Simulation summary

Within r2SCAN+U, FeGeMgO4 in Imma is found to have a rms displacement along one axis at 298 K (Mg) of 0.070 Å, a rms displacement along one axis at 298 K (Fe) of 0.066 Å, a rms displacement along one axis at 298 K (Ge) of 0.056 Å and a rms displacement along one axis at 298 K (O) of 0.070 Å.
A 2D form of CoMnO4 in C2/m (1-layer) was studied in HISS, where its largest spin moment on one atom equals 2.829 μB.
Within r2SCAN+rVV10, NaRbS in P4/nmm is found to have a mean electron mass of 0.31 electron masses.
Holes in Sc2(SeO3)3 in P63/m was studied in r2SCAN with spin–orbit coupling (remark: The holes are so heavy that they may hop rather than move in bands, which the calculation assumes), where its highest power factor over relaxation time (300 K) equals 11 ×10¹⁰ W/(m K² s), its highest power factor over relaxation time (600 K) equals 10 ×10¹⁰ W/(m K² s) and its highest power factor over relaxation time (900 K) equals 9.9 ×10¹⁰ W/(m K² s).
Within DFT-r2SCAN, ScFe2P2 in I4/mmm is found to have an elastic constant (C11) of 377 GPa, an elastic constant (C12) of 122 GPa, an elastic constant (C13) of 104 GPa, an elastic constant (C33) of 320 GPa, an elastic constant (C44) of 118 GPa and an elastic constant (C66) of 154 GPa.
Within DFT-r2SCAN, LaAs2 in Cc is found to have a switching barrier upper bound of 71.6 meV/atom, a polar well depth upper bound of 71.6 meV/atom and a non-polar reference's energy above the crystal of 71.6 meV/atom.
P-3m1 Pr2O2Se(01-11) on Fdd2 Ba3P4(010) was studied in r2SCAN+rVV10, where its work of separation equals 0.59 J/m², its shortest distance across equals 2.47 Å and its interface dipole equals 0.88 eV.
Within r2SCAN+rVV10, C7H15B10N in P-1 is found to have an energy above hull of 202 meV/atom, a cohesive energy of 4.83 eV/atom and a density of 1.27 g/cm³.
Y2RuGe in P21/m was studied in DFT-r2SCAN, where its electrons per atom (filled shells, Y 4d) equals 2.0, its band centre from the Fermi level (filled shells, Y 4d) equals -2.02 eV, its electrons per atom (filled shells, Ru 4d) equals 7.5, its band centre from the Fermi level (filled shells, Ru 4d) equals -2.09 eV, its electrons per atom (filled shells, Ge 4s) equals 1.4 and its band centre from the Fermi level (filled shells, Ge 4s) equals -8.88 eV.
Within r2SCAN+rVV10, C10H8Br2CdI2N2 in P21/c is found to have a nearest neighbours (H–C) of 1.08 Å, a nearest neighbours (N–C) of 1.34 Å, a nearest neighbours (C–C) of 1.39 Å, a nearest neighbours (C–Br) of 1.89 Å, a nearest neighbours (N–Cd) of 2.43 Å and a nearest neighbours (H–I) of 2.80 Å.
Within DFT-r2SCAN, Au4LaMg2Zn in R-3m is found to have a bulk modulus of 87 GPa.
Within r2SCAN+rVV10 with HSE06 band edges, MoO3(100) on top of Mg2NF(001) is found to have a valence offset (film less substrate) of -1.61 eV and a conduction offset (film less substrate) of -2.08 eV.
SrGeSn2O6 in Imm2 was studied in DFT-PBEsol, where its lowest optical phonon at the zone centre (negative if imaginary) equals 68.31 cm⁻¹, its mean electronic relative permittivity equals 5.221 and its long-wavelength refractive index (mean over directions) equals 2.285.
a-Hf–Zr–Si–Al–O–N (16.5 at.% Hf, 8.4 at.% Zr, 6.6 at.% Si, 5.1 at.% Al, 48.8 at.% O and 14.6 at.% N) was studied in r2SCAN+rVV10 (remark: a learned potential made the glass; this method failed its lab check; its conductivities tend to be low), where its Allen-Feldman thermal conductivity (100 K) equals 0.367 W/(m K), its Allen-Feldman thermal conductivity (150 K) equals 0.522 W/(m K), its Allen-Feldman thermal conductivity (200 K) equals 0.643 W/(m K), its Allen-Feldman thermal conductivity (250 K) equals 0.733 W/(m K), its Allen-Feldman thermal conductivity (400 K) equals 0.885 W/(m K) and its Allen-Feldman thermal conductivity (500 K) equals 0.933 W/(m K).
The neutral V_Pt defect in MgPdPt6 in Fm-3m (periodic cell with 32 atoms) was studied in DFT (LDA), where its density of states within about 0.4 eV of the Fermi level equals 1.042 states/eV per atom.
BN2Sc in R3m was studied in DSH, where its calculated smallest direct gap equals 4.314 eV.
La2AsN in Fd-3m was studied in DFT-r2SCAN, where its calculated band gap equals 0.00 eV.
Ga5Pt3Sm2 in Ibam was studied in DFT-r2SCAN, where its density equals 11.03 g/cm³, its energy above competing phases equals -30 meV/atom and its states at Fermi level equals 0.43 per eV per atom.
Within r2SCAN with spin–orbit coupling, holes in Y2Hf2O5Se2 in I4/mmm is found to have a Seebeck coefficient at 600 K (doping 1e+18 per cm³) of 536 μV/K, a Seebeck coefficient at 600 K (doping 1e+19 per cm³) of 338 μV/K, a Seebeck coefficient at 600 K (doping 1e+20 per cm³) of 147 μV/K and a Seebeck coefficient at 600 K (doping 1e+21 per cm³) of 54 μV/K.
Measurements on MoB (phase not stated) find a Debye temperature of 553 K (calorimetric, low-temperature specific heat). Within DFT-r2SCAN, tetragonal molybdenum monoboride is found to have a highest phonon frequency of 699 cm-1, a mean phonon frequency of 393 cm-1, a Debye temperature of the mean phonon frequency of 755 K, a widest phonon gap of 173 cm-1, a zero point energy of 73.2 meV/atom and an isochoric specific heat at 298 K of 0.342 J/(g K).
Within DFT-r2SCAN, Ga2Ge4Ir4Sr in I-42m is found to have a mean Bader charge (Sr) of 1.40 e, a mean Bader charge (Ir) of -1.01 e, a mean Bader charge (Ga) of 0.56 e and a mean Bader charge (Ge) of 0.38 e.
The Ru_Rh defect in half-Heusler RhScTe (1 in every 8 substituted) was studied in DFT-r2SCAN, where its calculated widest gap near the Fermi level equals 0.801 eV and its calculated gap between filled and empty levels equals 0.000 eV.
MoSe6TaTi in P3m1 was studied in rVV10, where its density of states within about 0.2 eV of the Fermi level equals 0.500 states/eV per atom, its shear modulus (Hill average) equals 26.73 GPa, its Young's modulus (Hill average) equals 66.51 GPa, its elastic constant C11 equals 120.1 GPa, its elastic constant C12 equals 23.15 GPa and its elastic constant C13 equals 21.00 GPa.
In the lab, Ti5Si3 (P63/mcm) shows a shear modulus of 96 GPa (single crystal, Hill average of elastic constants measured by resonance), a Young's modulus of 268 GPa (nanoindentation), a Poisson's ratio of 0.22 (hexagonal D88 (Mn5Si3 type), single crystal, derived from measured single-crystal elastic constants), a C11 of 285 GPa (hexagonal Ti5Si3, 298 K), a C12 of 106 GPa (single crystal, rectangular parallelepiped resonance) and a C13 of 53 GPa. Within RPBE, hexagonal pentatitanium trisilicide is found to have an isotropic shear modulus of 90.8 GPa, an isotropic Young's modulus of 222 GPa, an isotropic Poisson's ratio of 0.221, an elastic constant C11 of 268 GPa, an elastic constant C12 of 104 GPa and an elastic constant C13 of 49.6 GPa.
Within DFT-HSE06, the Mg_Sc defect (site 2 of 2) in O6PbSc2Zr in R3 (1 in every 8 substituted) is found to have a calculated widest gap near the Fermi level of 4.193 eV and a calculated gap between filled and empty levels of 0.000 eV.
Within DFT-r2SCAN, a (10-10) slab of AgPbPr in P63mc (outermost layer a half layer of Pr, subsurface AgPb) is found to have a work function of 2.31 eV.
Within r2SCAN shifted to the HSE06 gap, Mn2S8Zr3 in C2/m is found to have a refractive index at long wavelengths of 2.90, an electronic permittivity of 8.40, a refractive index at 589 nm of 3.58, a birefringence at long wavelengths of 0.098, a birefringence at 589 nm of 0.246 and an onset of direct absorption at 1 per μm of 1.80 eV.
Within r2SCAN+rVV10, SSe2Sn3 in Immm is found to have a mean Bader charge (Sn) of 0.96 e, a mean Bader charge (Se) of -0.92 e and a mean Bader charge (S) of -1.04 e.
Within DFT-r2SCAN, Cs2Al2P2S in C2/m is found to have a volume of 28.0 Å³ per atom.
Se vacancy in W7MoSe16 in P-6m2 (site 6n at 0.5 0.5 0.37) was studied in r2SCAN+rVV10 with HSE06 band edges, where its emission width at 300 K (hole capture at charge -1) equals 0.18 eV.
Within DFT-r2SCAN, AgBi3S5 in C2/m is found to have an elastic constant (C11) of 56.0 GPa, an elastic constant (C12) of 29.4 GPa, an elastic constant (C13) of 37.9 GPa, an elastic constant (C22) of 88.0 GPa, an elastic constant (C23) of 27.1 GPa and an elastic constant (C33) of 77.9 GPa.
Within DFT-r2SCAN, Al2CO (aluminum monoxycarbide) in I-42d (for T = 300 K) is found to have a lattice thermal conductivity (a) of 39 W/(m K), a lattice thermal conductivity (b) of 39 W/(m K) and a lattice thermal conductivity (c) of 46 W/(m K).